We ran hybrid DFT (HSE06) on tetragonal SrO2 (strontium peroxide) in I4/mmm and found that its calculated band gap E_g is 4.7 eV.
When rhombohedral Sn4InAs5 in R3m is calculated with hybrid DFT (HSE06), the calculated band gap E_g is 0.7 eV.
We ran LC-ωPBE on CsRbCu4V2S8 in Pm and found that its calculated band gap E_g is 7.1 eV.
We ran hybrid DFT (HSE06) on Al2(SO4)(OH)3Cl·6H2O in C2/c and found that its calculated band gap E_g is 7.3 eV.
We ran optPBE-vdW on orthorhombic Sn4Rh4CaSr in Cmmm and found that its calculated band gap E_g is 0.0 eV.
When tetragonal SnGa2Te in I-42d (+3% uniaxial strain along [100]) is calculated with PBE0, the calculated band gap E_g is 1.0 eV.
We ran DD-r2SCANH with spin-orbit coupling on tetragonal TlGaSe2 (thallium gallium diselenide) in I4/mcm and found that its calculated band gap E_g is 1.0 eV. Measurements on TlGaSe2 (C2/c) find a band gap of 1.93 eV (indirect).
When cubic Mn2Zr in Fd-3m is calculated with DFT (r2SCAN), the calculated band gap E_g is 0.0 eV.
When PNO in I212121 (-1% biaxial strain in the (010) plane) is calculated with DFT (PBEsol), the calculated band gap E_g is 5.0 eV.
When orthorhombic Al3Co3Ru3ZrHf2 in Imm2 is calculated with hybrid DFT (HSE06), the calculated band gap E_g is 0.6 eV.
When orthorhombic AgK3O2 in Pnnm is calculated with hybrid DFT (HSE06), the calculated band gap E_g is 3.1 eV.
When triclinic C6H6AlIO2 in P-1 (at 0.5 GPa) is calculated with rVV10, the calculated band gap E_g is 2.9 eV.
When tetragonal Zn2CdMn in I4/mmm is calculated with HSE12s, the calculated band gap E_g is 0.0 eV.
We ran HSEsol on orthorhombic Al3LiGeSb2 in Imm2 and found that its calculated band gap E_g is 1.1 eV.
When triclinic FeMn5 in P1 is calculated with OFR2, the calculated band gap E_g is 0.0 eV.
When cubic CuAu in Pm-3m is calculated with WC+SOC, the calculated band gap E_g is 0.0 eV.
We ran rVV10 on monoclinic C9H3F2NO2S in C2/c and found that its calculated band gap E_g is 2.6 eV.
When Y6AlGe2S14 in P3 is calculated with hybrid DFT (HSE06), the calculated band gap E_g is 1.9 eV.
We ran r2SCAN+rVV10 on trigonal SnNaCsBr6 in P312 and found that its calculated band gap E_g is 2.5 eV.
When tetradymite-type Bi2Te2Se is calculated with DFT (r2SCAN), the calculated band gap E_g is 0.5 eV. Experimentally, it has a band gap of 0.3 eV (kawazulite, rhombohedral tetradymite-type, single crystal, 295 K, infrared reflectance with Kramers-Kronig analysis).
We ran DD-r2SCANH on TeSe2 in C2 and found that its calculated band gap E_g is 1.5 eV.
When sillenite-type Bi12GeO20 is calculated with HSEsol, the calculated band gap E_g is 3.6 eV. As measured, Bi12GeO20 (I23) has an optical gap of 3.0 eV (approximate absorption edge).
When K2PdH3Cl in Amm2 is calculated with DFT (LDA), the calculated band gap E_g is 2.1 eV.
We ran hybrid DFT (HSE06) on monoclinic Sn2Sr2AsP in Pm and found that its calculated band gap E_g is 0.0 eV.
When Ca5Al4Sn in P4/mmm is calculated with hybrid DFT (HSE06), the calculated band gap E_g is 0.0 eV.
When SrAg2ZnF6 in P21/c is calculated with hybrid DFT (HSE06), the calculated band gap E_g is 3.9 eV.
We ran r2SCAN+rVV10 on monoclinic Pu2ScNa3Se6 in C2/m and found that its calculated band gap E_g is 0.5 eV.
When tetragonal La2SrS2F4 in I4/mmm (-0.5% biaxial strain in the (001) plane) is calculated with hybrid DFT (HSE06), the calculated band gap E_g is 2.7 eV.
We ran B1WC on Cd2Zn2S3Se in R3m and found that its calculated band gap E_g is 2.1 eV.
When triclinic Cu2TlCsBr3Cl in P1 is calculated with hybrid DFT (HSE06) (remark: doubtful: it relaxed to a cell whose proportions differ from the given one's by over 8%), the calculated band gap E_g is 4.1 eV.
When orthorhombic Bi2GaZr2Hf4 in Amm2 is calculated with hybrid DFT (HSE06), the calculated band gap E_g is 0.0 eV.
We ran PBEsol+D3(BJ) on AgSb2F12 in P-1 and found that its calculated band gap E_g is 0.0 eV.